Simulation summary

Measurements on CrLaO3 (Pnma) find a volume of 11.77 Å³/atom (diffraction). CrLaO3 [Pnma] was studied in HSE06, where its atomic volume equals 12 A^3/atom. ZnMn6P4 [P-6m2] was studied in r2SCAN, where its density equals 5.84 g/cm³. Within r2SCAN+U, MnCo3MgO8 [C2] (calculated at 300 K) is found to have a 100 × F_cubic/F_harmonic at classical thermal displacements of 13, a percent of heat-carrying phonon scattering due to four-phonon processes of 8 and an off-diagonal contribution to lattice thermal conductivity in percent of 2. When unstrained LiO (P63/mmc) is measured, the density is 2.36 g/cm³ (given as specific gravity). When unstrained LiO (P63/mmc) is measured, a = 3.183, c = 7.726 Å (diffraction). hexagonal LiO [P6_3/mmc] (-0.8% (0001) biaxial strain) was studied in r2SCAN, where its a-axis length equals 3.080 Å, its c-axis length equals 7.590 Å, its density equals 2.443 g/cm³, its average distance from each atom to its closest neighbor equals 1.780 Å, its smallest first-neighbour distance of oxygen equals 1.537 Å and its largest O–ligand distance in the first coordination shell equals 1.537 Å.